With PET-OMAD-S (machine-learned potential), we obtain for InSiCN in P3m1, trigonal a lowest optical phonon at the zone centre (negative if imaginary) of 163.5 cm⁻¹, a mean linear thermal expansion coefficient at 300 K of 3.263 10⁻⁶/K, a thermal expansion coefficient across the c axis at 300 K of 2.574 10⁻⁶/K, a thermal expansion coefficient along the c axis at 300 K of 4.640 10⁻⁶/K, a mean Grüneisen parameter at 300 K of 0.742 and a heat capacity at constant pressure at 300 K of 67.36 J/(mol K).

Calculations on Ta2V in I4/mmm, tetragonal with PBEsol yield a lowest optical phonon at the zone centre (negative if imaginary) of 137.3 cm⁻¹, a mean linear thermal expansion coefficient at 300 K of 7.242 10⁻⁶/K, a mean Grüneisen parameter at 300 K of 1.721, a heat capacity at constant pressure at 300 K of 75.54 J/(mol K) and an entropy at 298.15 K of 112.38 J/(mol K).

Calculations on Hf2MoPd in Fm-3m, cubic with r²SCAN yield a lowest optical phonon at the zone centre (negative if imaginary) of 148.3 cm⁻¹, a mean linear thermal expansion coefficient at 300 K of 7.609 10⁻⁶/K, a mean Grüneisen parameter at 300 K of 1.741, a heat capacity at constant pressure at 300 K of 98.12 J/(mol K) and an entropy at 298.15 K of 146.32 J/(mol K).

With PET-OMAD-S (machine-learned potential), we obtain for RuAl2 in I4/mmm a lowest optical phonon at the zone centre (negative if imaginary) of 235.4 cm⁻¹, a mean linear thermal expansion coefficient at 300 K of 8.955 10⁻⁶/K, a thermal expansion coefficient across the c axis at 300 K of 6.364 10⁻⁶/K, a thermal expansion coefficient along the c axis at 300 K of 14.14 10⁻⁶/K, a mean Grüneisen parameter at 300 K of 1.690 and a heat capacity at constant pressure at 300 K of 65.94 J/(mol K). In the lab, RuAl2 (orthorhombic TiSi2 type, Fddd) shows a heat capacity of 62.01 J/(mol K) (ceramic, 300 K, laser flash).

Calculations on TiB (titanium monoboride) in Cmcm, orthorhombic with PET-OMAD-S (machine-learned potential) yield a lowest optical phonon at the zone centre (negative if imaginary) of 290.1 cm⁻¹, a mean linear thermal expansion coefficient at 300 K of 6.641 10⁻⁶/K, a mean Grüneisen parameter at 300 K of 1.298, a heat capacity at constant pressure at 300 K of 35.94 J/(mol K) and an entropy at 298.15 K of 28.12 J/(mol K). Experimentally, TiB (Pnma) has a linear thermal expansion coefficient of 8.6 10⁻⁶/K and a standard entropy of 24.24 J/(mol K) (298 K).

Calculations on Sc2PdAg in Fm-3m with PBEsol yield a lowest optical phonon at the zone centre (negative if imaginary) of 66.71 cm⁻¹, a mean linear thermal expansion coefficient at 300 K of 14.40 10⁻⁶/K, a mean Grüneisen parameter at 300 K of 2.106, a heat capacity at constant pressure at 300 K of 100.72 J/(mol K) and an entropy at 298.15 K of 165.12 J/(mol K).

With PBEsol, we obtain for AgTlTe in Pnma, orthorhombic a lowest optical phonon at the zone centre (negative if imaginary) of 24.44 cm⁻¹, a mean linear thermal expansion coefficient at 300 K of 22.52 10⁻⁶/K, a mean Grüneisen parameter at 300 K of 2.014, a heat capacity at constant pressure at 300 K of 76.98 J/(mol K) and an entropy at 298.15 K of 170.46 J/(mol K). In the lab, it shows a standard entropy of 168.8 J/(mol K) (298 K, EMF against temperature).

With PBEsol, we obtain for Ba2HfTaO6 in Fm-3m, cubic a lowest optical phonon at the zone centre (negative if imaginary) of 109.4 cm⁻¹, a mean linear thermal expansion coefficient at 300 K of 6.222 10⁻⁶/K, a mean Grüneisen parameter at 300 K of 1.393, a heat capacity at constant pressure at 300 K of 208.6 J/(mol K) and an entropy at 298.15 K of 241.9 J/(mol K).

Calculations on Al2Te3 (aluminum telluride) in Imm2, orthorhombic with r²SCAN yield a lowest optical phonon at the zone centre (negative if imaginary) of 40.66 cm⁻¹, a mean linear thermal expansion coefficient at 300 K of 8.996 10⁻⁶/K, a mean Grüneisen parameter at 300 K of 0.581, a heat capacity at constant pressure at 300 K of 116.15 J/(mol K) and an entropy at 298.15 K of 187.95 J/(mol K). Measurements on Al2Te3 (phase not stated) find a heat capacity of 121.2 J/(mol K) (298 K).

With PBEsol, we obtain for Ge3SiO8 in C2/m, monoclinic a lowest optical phonon at the zone centre (negative if imaginary) of 167.8 cm⁻¹, a mean linear thermal expansion coefficient at 300 K of 5.185 10⁻⁶/K, a mean Grüneisen parameter at 300 K of 1.215, a heat capacity at constant pressure at 300 K of 199.8 J/(mol K) and an entropy at 298.15 K of 149.8 J/(mol K).

With r²SCAN, we obtain for Ba3STe2 in P-3m1, trigonal a lowest optical phonon at the zone centre (negative if imaginary) of 54.68 cm⁻¹, a mean linear thermal expansion coefficient at 300 K of 14.15 10⁻⁶/K, a thermal expansion coefficient across the c axis at 300 K of 14.49 10⁻⁶/K, a thermal expansion coefficient along the c axis at 300 K of 13.46 10⁻⁶/K, a mean Grüneisen parameter at 300 K of 1.441 and a heat capacity at constant pressure at 300 K of 149.46 J/(mol K).

Calculations on TaRhNi2 in P4/mmm with PBEsol yield a lowest optical phonon at the zone centre (negative if imaginary) of 127.5 cm⁻¹, a mean linear thermal expansion coefficient at 300 K of 8.175 10⁻⁶/K, a mean Grüneisen parameter at 300 K of 2.063, a heat capacity at constant pressure at 300 K of 95.64 J/(mol K) and an entropy at 298.15 K of 123.12 J/(mol K).

Calculations on cotunnite-type lead bromide (PbBr2) with PET-OMAD-S (machine-learned potential) yield a lowest optical phonon at the zone centre (negative if imaginary) of 14.22 cm⁻¹, a mean linear thermal expansion coefficient at 300 K of 31.79 10⁻⁶/K, a mean Grüneisen parameter at 300 K of 1.341, a heat capacity at constant pressure at 300 K of 76.68 J/(mol K) and an entropy at 298.15 K of 159.78 J/(mol K). Experimentally, it has a heat capacity of 80.1 J/(mol K) (298 K) and a standard entropy of 161.5 J/(mol K) (orthorhombic, 298 K).

Calculations on Sc4AsTe3 in Cmmm, orthorhombic with r²SCAN yield a lowest optical phonon at the zone centre (negative if imaginary) of 58.65 cm⁻¹, a mean linear thermal expansion coefficient at 300 K of 13.06 10⁻⁶/K, a mean Grüneisen parameter at 300 K of 1.683, a heat capacity at constant pressure at 300 K of 197.12 J/(mol K) and an entropy at 298.15 K of 291.68 J/(mol K).

Calculations on TiNiCuAl in F-43m with PBEsol yield a lowest optical phonon at the zone centre (negative if imaginary) of 134.3 cm⁻¹, a mean linear thermal expansion coefficient at 300 K of 11.30 10⁻⁶/K, a mean Grüneisen parameter at 300 K of 1.848, a heat capacity at constant pressure at 300 K of 94.24 J/(mol K) and an entropy at 298.15 K of 118.04 J/(mol K).

With PBEsol, we obtain for Mg3Ca in Fm-3m, cubic a lowest optical phonon at the zone centre (negative if imaginary) of 166.0 cm⁻¹, a mean linear thermal expansion coefficient at 300 K of 24.93 10⁻⁶/K, a mean Grüneisen parameter at 300 K of 1.511, a heat capacity at constant pressure at 300 K of 99.36 J/(mol K) and an entropy at 298.15 K of 138.24 J/(mol K).